Simulation summary

tetragonal Ag2ZnSiTe4 (I-4)
functional: G0W0@r2SCAN (with r2SCAN's spin-orbit coupling added)
calculated direct bandgap E_g,dir (G0W0 with SOC): 1.51 eV
calculated E_g,dir − E_g (G0W0+SOC): 0.00 eV

monoclinic YICl2 (C2/m)
functional: r2SCAN+rVV10 shifted to the HSE06 gap
long-wavelength index of refraction: 1.86
ε_inf: 3.47
589 nm refractive index: 1.91
double refraction at long wavelengths: 0.095
optical anisotropy Δn (589 nm): 0.113
Abbe number: 25

rhombohedral silver hexafluoroarsenate (R-3), conduction electrons
functional: HSE06 with spin–orbit coupling
Seebeck coefficient S at T = 900 K and doping concentration 1e+18 cm⁻³: -576 μV/K
Seebeck coefficient S at T = 900 K and doping concentration 1e+19 cm⁻³: -378 μV/K
Seebeck coefficient S at T = 900 K and doping concentration 1e+20 cm⁻³: -190 μV/K

triclinic Co(SO4)F (P-1)
functional: r2SCAN+U
elastic tensor component C11: 104 GPa
elastic tensor component C12: 43.8 GPa
elastic tensor component C13: 25.5 GPa
elastic tensor component C22: 100 GPa
elastic tensor component C23: 37.2 GPa
elastic tensor component C33: 137 GPa

tetragonal Ag2MgGeS4 (I-4)
functional: r²SCAN
elastic tensor component C11: 75.7 GPa
elastic tensor component C12: 53.6 GPa
elastic tensor component C13: 53.5 GPa
elastic tensor component C33: 72.2 GPa
elastic tensor component C44: 20.2 GPa
elastic tensor component C66: 25.8 GPa

tetragonal palladium silver arsenide Pd5AgAs (P4/mmm)
functional: r²SCAN
EFG tensor eigenvalue V_zz for Ag: 2.61 ×10²¹ V/m²
asymmetry parameter η of the Ag EFG tensor: 0.00
EFG tensor eigenvalue V_zz for As: 1.57 ×10²¹ V/m²
asymmetry parameter η of the As EFG tensor: 0.00
As quadrupolar coupling magnitude: 11.8 MHz
highest ν_NQR(As): 5.91 MHz

triclinic C20H26N4O6 (P-1)
functional: r2SCAN+rVV10
density of states effective mass for electrons: 3.7 m0
effective density of states in the conduction band at 300 K: 1.8e+20 cm^-3
energy separation to the next conduction band: 0.10 eV
m_h*: 47 m0
valence-band density-of-states effective mass: 18 m0
effective density of states in the valence band at 300 K: 1.9e+21 cm^-3

rhombohedral calcium gallium oxide CaGa10O16 (R3m)
functional: HSE
bulk modulus K at the HSE06 level: 179 GPa
HSE06 shear modulus G: 63 GPa
E (HSE06): 168 GPa

triclinic Gd2B4O9 (P-1)
functional: an estimate of Ce³⁺'s light (r2SCAN+U ΔSCF and a learned potential's force constants, scaled to measurement)
estimated Ce³⁺ 5d→4f emission energy: 3.67 eV

orthorhombic rubidium lithium plutonium oxide Rb4LiPu3O12 (Fmm2)
functional: r2SCAN shifted to the HSE06 gap
long-wavelength index of refraction: 2.12
ε_inf: 4.48
589 nm refractive index: 2.27
double refraction at long wavelengths: 0.055
optical anisotropy Δn (589 nm): 0.145
direct-transition absorption onset at α = 1 × 10⁴ cm⁻¹: 2.58 eV

orthorhombic intermetallic Y3Rh (Pnma), dilute S impurity
functional: r²SCAN
remark: it replaces Rh
enthalpy of dissolution per solute atom at saturation: 0.57 eV
volume change: 2.0 Å³ per solute atom

Mn4GaAlN2 (P-6m2)
functional: PET-OMat-S (machine-learned potential)
Voigt–Reuss–Hill shear modulus: 80.53 GPa
modulus of elasticity (Hill average): 205.2 GPa
single-crystal elastic constant C11: 252.7 GPa
single-crystal elastic constant C12: 87.25 GPa
single-crystal elastic constant C13: 106.5 GPa
single-crystal elastic constant C33: 257.9 GPa

SrLaAuSe3 (Pnma)
functional: r2SCAN+rVV10
La quadrupolar coupling magnitude: 11.3 MHz
highest ν_NQR(La): 2.43 MHz

Dy5Bi3 (Pnma)
functional: r2SCAN+rVV10
average net Bader charge per Dy atom: 1.09 e
average net Bader charge per Bi atom: -1.82 e

orthorhombic lithium barium cerium selenide LiBaCeSe3 (Cmcm)
functional: r2SCAN+rVV10
E_above_hull: 0.0 meV/atom
E_coh per atom: 4.82 eV per atom
crystallographic density D_x: 5.16 g/cm3

monoclinic strontium cerium technetium oxide Sr2CeTcO6 (P2_1/c)
functional: r²SCAN
calculated band gap: 0.99 eV

orthorhombic K2PdBr2Cl2 (Pmm2)
functional: r2SCAN+rVV10
hole effective mass along the a axis: 1.6 m0
m*_h,∥c: 16 m0
b-axis hole mass m_h,b: 24 m0

Fm-3m TiN(100) on P4/nmm CaHI(001)
functional: r2SCAN+rVV10 with HSE06 band edges
remark: this method failed a lab check: a barrier's change between two metals on one substrate
Schottky barrier height for electrons: 0.219 eV
Schottky barrier height for holes: 3.69 eV

rhombohedral CsAg2SbCl6 (R3)
functional: r2SCAN+rVV10
number of 5p electrons per antimony atom in filled states: 1.9
number of 3p electrons per chlorine atom in filled states: 5.5
Cl 3p-band center vs. VBM (occupied states): -2.90 eV

tetragonal manganese nickel palladium nitride MnNi2PdN (P4/mmm)
functional: r2SCAN with spin–orbit coupling
μ_orb of Ni (spins ∥ c): 0.033 μB
orbital moment μ_L of Ni for spins parallel to the a axis: 0.034 μB
orbital moment μ_L of Pd for spins parallel to the a axis: 0.027 μB

monoclinic intermetallic ZrCrMn (Pm)
functional: r²SCAN
saturation magnetic polarisation J_s: 0.004 T
electron spin polarisation at ε_F: -23 %

hexagonal intermetallic CuAu5 (P-62m)
functional: r²SCAN
Drude plasma energy ħΩ_p: 8.10 eV
√⟨v_F²⟩: 12.0 ×10⁵ m/s
bulk resistivity × electron mean free path: 9.26 ×10⁻¹⁶ Ω m²
lowest plasma frequency ω_p: 8.06 eV
highest plasma frequency ω_p in any direction: 8.12 eV
product of resistivity and electron mean free path along the most favourable axis: 9.12 ×10⁻¹⁶ Ω m²

tetragonal scandium ruthenium silicide Sc4Ru3Si (P4/mmm), (110) facet, 4.6 Å thin film
functional: SG4
E_vac − E_F: 4.20 eV

cubic magnesium rhodium antimonide MgRh2Sb (Fm-3m)
functional: r2SCAN+rVV10
crystallographic density D_x: 9.40 g/cm3
formation energy with respect to competing phases: 63 meV/atom
E_coh per atom: 4.61 eV per atom
total density of states (TDOS) at E_F: 0.54 per eV per atom

InP(110) covered by WS2(0001), lattice match 3
functional: r2SCAN+rVV10
work of separation: 0.244 J/m2
minimum atom–atom distance between film and substrate: 3.18 Å
dipole potential step across the interface: -0.0107 eV

Sn(100) on ScPO4(100) (zircon structure)
functional: r2SCAN+rVV10 with HSE06 band edges
Schottky barrier height for electrons: 2.13 eV

HZO (Pc), pair made of an Y substitutional on Hf and a Mg substitutional on Hf (Y_Hf–Mg_Hf), compositionally ordered alloy
functional: HSE
remark: Mg_Hf–Y_Hf can rearrange into a lower defect
metastable (2−/−) double acceptor level above the valence band: 1.89 eV
metastable (2−/−) double acceptor level below the conduction band: 3.69 eV

Cu2HfTe3 (C2/m), Cu vacancy, site 4i at 0.29 0 0.58
functional: HSE
(−/0) acceptor level above the valence band: 0.02 eV
(−/0) acceptor level below the conduction band: 0.53 eV

orthorhombic Ga4PAs3 (Amm2)
functional: optB88-vdW
formation enthalpy: -0.36 eV per atom

loellingite iron diarsenide
functional: r2SCAN with spin–orbit coupling
remark: The undoped crystal's own electrons and holes change the coefficient by 10 μV/K or more up to 10¹⁹ per cm³ at 600 K and up to 10²⁰ at 900 K, and the second set's often at heavier doping and lower temperature too. Those values, of which some even have their sign reversed, hang on the gap, and on giving electrons and holes the same relaxation time. r2SCAN usually makes a gap too narrow. HSE06 gives these bands a gap of 1.29 eV
intrinsic Seebeck coefficient along the a axis at 300 K: -114 μV/K
intrinsic Seebeck coefficient along the a axis at 600 K: -91 μV/K
intrinsic Seebeck coefficient along the a axis at 900 K: -95 μV/K
undoped b-axis Seebeck coefficient at 300 K: 89 μV/K
undoped b-axis Seebeck coefficient at 600 K: 71 μV/K
undoped b-axis Seebeck coefficient at 900 K: 43 μV/K

trigonal BaSi2 (P-3m1), -2.4% uniaxial strain along [11-20]
functional: LDA
atomic volume: 23.8 Å^3/atom
observed: unstrained BaSi2 (P-3m1): volume 25.20 Å³/atom (diffraction)

Na2Eu(CO3)F3 (Pbca)
functional: HSE
calculated band gap: 3.08 eV